When orthorhombic CuO$_2$Sr is calculated with mTASK, the computed band gap is 0.0 eV. As measured, it has an optical gap of 1.42 eV (roughly, for light polarised along the Cu–O chains, at 300 K, by optical absorption and photoreflectance, on a single crystal). We ran HSE06+D3 on Rh2Cl2IBr3 in P1 and found that its computed band gap is 2.5 eV. When B$_2$LaO$_6$Rh in R$\bar{3}$, no. 148 is calculated with HSE06 hybrid DFT, the computed band gap is 3.8 eV. We ran DD-r2SCANH on Bi$_2$O$_8$SbV in I$\bar{4}$, no. 82 and found that its computed band gap is 3.9 eV.